[r2SCAN+U] LaW4O12 in Im-3m: Drude plasma frequency = 4.68 eV, rms Fermi velocity ⟨v_F²⟩^(1/2) = 7.52 ×10⁵ m/s, product of resistivity and mean free path = 17.0 ×10⁻¹⁶ Ω m², transport spin polarization P_t = 19 %
[r2SCAN shifted to the HSE06 gap] KTlF₃ in P-1: refractive index at 589 nm in a direction 32° from the a axis = 1.65, n (E ∥ c, λ = 589 nm) = 1.65, refractive index at 589 nm for light polarized at 43° to b = 1.67
[GGA-PBEsol] MgTe in P4₂/mnm, at 1.5 GPa: V/N = 33.3 Å^3/atom; vs expt.: MgTe (P63mc) at ambient pressure: volume 32.42 Å³/atom (diffraction)
[r2SCAN+rVV10] a-NbTiTaOx (Nb:Ti:Ta = 66:21:13) (remark: a learned potential made the glass; this method failed its lab check; its conductivities tend to be low): k_AF (T = 100 K) = 0.398 W m⁻¹ K⁻¹, k_AF (T = 150 K) = 0.546 W m⁻¹ K⁻¹, k_AF (T = 200 K) = 0.649 W m⁻¹ K⁻¹, k_AF (T = 250 K) = 0.724 W m⁻¹ K⁻¹, k_AF (T = 400 K) = 0.849 W m⁻¹ K⁻¹, k_AF (T = 500 K) = 0.890 W m⁻¹ K⁻¹
[r2SCAN meta-GGA] SrGeSeO₆ in P312: size of the O NMR quadrupolar coupling C_Q = 8.59 MHz, frequency of the uppermost O NQR line = 2.41 MHz
[r2SCAN meta-GGA] Y₅Sc₄In₄ in I4/m: average Y Bader charge = 1.30 e, average Sc Bader charge = 1.07 e, average In Bader charge = -2.53 e
[r2SCAN+rVV10] BSeF in P3m1, at 300 K: cubic-to-harmonic force ratio in percent at classical thermal displacements = 15, four-phonon percentage of the total scattering rate of heat-carrying phonons = 28, coherence contribution to lattice thermal conductivity in percent = 0.00
[r2SCAN+rVV10] Cs₆K₃GaSb₄ in P6₃/mmc, at 300 K: median phonon mean free path for heat conduction = 16 nm, median v_g (heat carriers) = 1.4 km s⁻¹, median lifetime of heat-carrying phonons = 9.6 ps